Compound  Space group  Case  Method  Remark  Result  measured
CaMnO2  R-3m  -  PBEsol, harmonic  -  harmonic lattice specific heat at 298 K computed with the PBEsol functional 86.0 J/(mol K)  -
B8Mg3Ti  P6/mmm  -  PET-OMAD-S (machine-learned potential)  -  isotropically averaged linear thermal expansion coefficient (TEC) at 300 K 4.178 ×10⁻⁶ K⁻¹; thermodynamic Grüneisen parameter γth at 300 K 0.744; heat capacity at constant pressure (300 K) 191.3 J/(mol K); entropy (298.15 K) 133.2 J/(mol K)  -
hexagonal GdH3O3  -  -  harmonic phonons (r2SCAN, with PBEsol's Born charges)  -  ratio of the frequencies just above and just below the lowest phonon gap in r2SCAN (1 for a gapless spectrum) 4.66; maximum phonon energy ħω_max (r²SCAN) 3804 cm-1; lowest zone-center optical phonon frequency from r2SCAN (imaginary modes shown as negative) 113 cm-1; CV(298 K) from r2SCAN harmonic phonons 111.3 J/(mol K)  -
Bi2K2SrZn  R-3m  element: Sr  r2SCAN, harmonic, at constant volume  -  CV(298 K) from r2SCAN harmonic phonons 147.0 J/(mol K)  -
In2IrLi  Fm-3m  -  PET-OMAD-S (machine-learned potential)  -  frequency of the lowest Γ-point optical mode (negative values denote imaginary frequencies) 125.3 cm-1; isotropically averaged linear thermal expansion coefficient (TEC) at 300 K 13.82 ×10⁻⁶ K⁻¹; thermodynamic Grüneisen parameter γth at 300 K 1.966; heat capacity at constant pressure (300 K) 95.72 J/(mol K); entropy (298.15 K) 145.24 J/(mol K)  -
CaLaAlO4  I4mm  -  PET-MAD, quasi-harmonic to first order, at constant pressure (on a structure that the potential relaxed and DFT didn't)  -  Cp at 300 K (MLIP) 140.0 J/(mol K)  -
Ag3Mg4Tl  Im-3m  -  PET-OMAD-S (machine-learned potential)  -  isotropically averaged linear thermal expansion coefficient (TEC) at 300 K 26.22 ×10⁻⁶ K⁻¹; thermodynamic Grüneisen parameter γth at 300 K 2.214; heat capacity at constant pressure (300 K) 200.72 J/(mol K); entropy (298.15 K) 324.56 J/(mol K)  -
hexagonal delafossite CuO2Sc  -  -  PBEsol  -  frequency of the lowest Γ-point optical mode (negative values denote imaginary frequencies) 51.88 cm-1; isotropically averaged linear thermal expansion coefficient (TEC) at 300 K 2.500 ×10⁻⁶ K⁻¹; in-plane (⊥ c) coefficient of linear thermal expansion at 300 K 5.773 ×10⁻⁶ K⁻¹; linear thermal expansivity along c at 300 K -4.047 ×10⁻⁶ K⁻¹; thermodynamic Grüneisen parameter γth at 300 K 0.406; heat capacity at constant pressure (300 K) 78.76 J/(mol K)  -
body-centered cubic Na  -  started as bcc  PET-OMAD-S (machine-learned potential)  doubtful  isotropically averaged linear thermal expansion coefficient (TEC) at 300 K 61.62 ×10⁻⁶ K⁻¹; thermodynamic Grüneisen parameter γth at 300 K 1.316; heat capacity at constant pressure (300 K) 26.33 J/(mol K); entropy (298.15 K) 49.56 J/(mol K)  linear thermal expansion coefficient 71 10⁻⁶/K, Grüneisen parameter 1.25 (293 K, from expansion), heat capacity 27.9 J/(mol K) (323 K, at about 50 C), standard entropy 51.3 J/(mol K) (bcc, 298 K)
IO2PbSb  Cmcm  element: Sb  r2SCAN+rVV10, harmonic, at constant volume  -  CV(298 K) from r2SCAN harmonic phonons 111.5 J/(mol K)  -
Ir3Sn7  Im-3m  -  PBEsol, quasi-harmonic to first order, at constant pressure, with the electrons' part, if any  -  Cp at 300 K (PBEsol) 247 J/(mol K)  -
cubic Cl2Sr  -  at 1.5 GPa  PET-OMAD-S (machine-learned potential)  -  frequency of the lowest Γ-point optical mode (negative values denote imaginary frequencies) 153.7 cm-1; isotropically averaged linear thermal expansion coefficient (TEC) at 300 K 19.85 ×10⁻⁶ K⁻¹; thermodynamic Grüneisen parameter γth at 300 K 1.776; heat capacity at constant pressure (300 K) 74.01 J/(mol K); entropy (298.15 K) 110.97 J/(mol K)  Cl2Sr (Fm-3m) at ambient pressure: linear thermal expansion coefficient 24.2 10⁻⁶/K (300 K, smoothed values, cast specimen, fused quartz push-rod dilatometry), standard entropy 115 J/(mol K) (298.15 K, evaluated compilation); Cl2Sr (α, Fm-3m) at ambient pressure: heat capacity 18.07 cal/(mol K) (298 K)
skutterudite P12Ru4Y  -  -  PBEsol, quasi-harmonic to first order, at constant pressure, with the electrons' part, if any  -  Cp at 300 K (PBEsol) 364 J/(mol K)  -
rock salt CTa  Fm-3m  -  PBEsol  -  isotropically averaged linear thermal expansion coefficient (TEC) at 300 K 5.168 ×10⁻⁶ K⁻¹; thermodynamic Grüneisen parameter γth at 300 K 1.925; heat capacity at constant pressure (300 K) 37.16 J/(mol K); entropy (298.15 K) 40.64 J/(mol K)  linear thermal expansion coefficient 6.5 10⁻⁶/K (face centered cubic, 293 to 2473 K), heat capacity 8.79 cal/(mol K) (298 K), standard entropy 10.1 cal/(mol K) (S(298.15 K) - S(0 K))
Al3IrNiRu  P4mm  -  PET-OMAD-S (machine-learned potential)  -  frequency of the lowest Γ-point optical mode (negative values denote imaginary frequencies) 106.8 cm-1; isotropically averaged linear thermal expansion coefficient (TEC) at 300 K 9.183 ×10⁻⁶ K⁻¹; thermodynamic Grüneisen parameter γth at 300 K 1.857; heat capacity at constant pressure (300 K) 134.94 J/(mol K); entropy (298.15 K) 152.64 J/(mol K)  -
epsilon-H2Zr  -  at 10 GPa  PET-OMAD-S (machine-learned potential)  -  frequency of the lowest Γ-point optical mode (negative values denote imaginary frequencies) 1141 cm-1; isotropically averaged linear thermal expansion coefficient (TEC) at 300 K 4.676 ×10⁻⁶ K⁻¹; thermodynamic Grüneisen parameter γth at 300 K 1.237; heat capacity at constant pressure (300 K) 28.326 J/(mol K); entropy (298.15 K) 32.25 J/(mol K)  H2Zr (I4/mmm) at ambient pressure: linear thermal expansion coefficient 9.3 10⁻⁶/K (polycrystal, 297 to 573 K, X-ray diffraction), heat capacity 31 J/(mol K) (single crystal, 298 K), standard entropy 35 J/(mol K) (single crystal, 298 K)
CdPt  P-6m2  -  PET-OMAD-S (machine-learned potential)  -  frequency of the lowest Γ-point optical mode (negative values denote imaginary frequencies) 86.09 cm-1; isotropically averaged linear thermal expansion coefficient (TEC) at 300 K 12.46 ×10⁻⁶ K⁻¹; in-plane (⊥ c) coefficient of linear thermal expansion at 300 K 11.39 ×10⁻⁶ K⁻¹; linear thermal expansivity along c at 300 K 14.61 ×10⁻⁶ K⁻¹; thermodynamic Grüneisen parameter γth at 300 K 2.375; heat capacity at constant pressure (300 K) 49.86 J/(mol K)  -
Ta3Te4  P63/m  element: Te  r2SCAN+rVV10, harmonic  -  ratio of the frequencies just above and just below the lowest phonon gap in r2SCAN (1 for a gapless spectrum) 1; DFT-r2SCAN zero point energy 23.7 meV per atom; DFT (r2SCAN) vibrational entropy at T = 298 K 278.6 J/(mol K); average vibrational frequency of Te (r2SCAN) 132 cm-1; tellurium mean force constant ⟨F⟩ calculated with r2SCAN 146 N/m; RMS displacement of Te along one axis at 0 K (r2SCAN) 0.0346 Å  -
AlCaSi  I4_1md  temperature: 300  self-consistent phonons (a learned potential corrected by PBEsol, on DFT's structure as the potential relaxed it when warm)  -  SCPH phonon entropy at 300 K using a machine-learned potential corrected to PBEsol 85.2 J/(mol K); dynamical stabilization temperature (SCPH, PBEsol-corrected potential) 0.0 K  -
B6NbZr2  R-3m  -  PBEsol  -  isotropically averaged linear thermal expansion coefficient (TEC) at 300 K 4.903 ×10⁻⁶ K⁻¹; thermodynamic Grüneisen parameter γth at 300 K 1.427; heat capacity at constant pressure (300 K) 145.62 J/(mol K); entropy (298.15 K) 107.82 J/(mol K)  -
AsRuTi  Pnma  -  PET-MAD, harmonic (on a structure that the potential relaxed and DFT didn't)  -  upper edge divided by lower edge of the lowest-frequency gap in the phonon spectrum computed with a machine-learning force field (1 without a gap) 1.04; zero-point energy from a machine-learned potential 34.3 meV per atom; vibrational entropy at 298 K from a machine-learning potential 92.4 J/(mol K); MLIP harmonic CV(298 K) 69.6 J/(mol K)  -
B4 MgSe  -  -  PBEsol  -  frequency of the lowest Γ-point optical mode (negative values denote imaginary frequencies) 53.71 cm-1; isotropically averaged linear thermal expansion coefficient (TEC) at 300 K 4.004 ×10⁻⁶ K⁻¹; thermodynamic Grüneisen parameter γth at 300 K 0.394; heat capacity at constant pressure (300 K) 46.06 J/(mol K); entropy (298.15 K) 66.86 J/(mol K)  MgSe (rock salt, Fm-3m): heat capacity 47.98 J/(mol K) (298 K), standard entropy 62.76 J/(mol K) (298 K)
NaCl-type ITl  -  -  PBEsol  -  isotropically averaged linear thermal expansion coefficient (TEC) at 300 K 35.43 ×10⁻⁶ K⁻¹; heat capacity at constant pressure (300 K) 52.68 J/(mol K); entropy (298.15 K) 126.98 J/(mol K)  ITl (Cmcm): linear thermal expansion coefficient 45 10⁻⁶/K (300 K), heat capacity 52.51 J/(mol K) (298 K), standard entropy 128 J/(mol K) (298.15 K, evaluated compilation)
BaHI  P4/nmm  -  PBEsol  -  frequency of the lowest Γ-point optical mode (negative values denote imaginary frequencies) 63.00 cm-1; isotropically averaged linear thermal expansion coefficient (TEC) at 300 K 23.05 ×10⁻⁶ K⁻¹; in-plane (⊥ c) coefficient of linear thermal expansion at 300 K 15.37 ×10⁻⁶ K⁻¹; linear thermal expansivity along c at 300 K 38.40 ×10⁻⁶ K⁻¹; thermodynamic Grüneisen parameter γth at 300 K 1.661; heat capacity at constant pressure (300 K) 60.90 J/(mol K)  -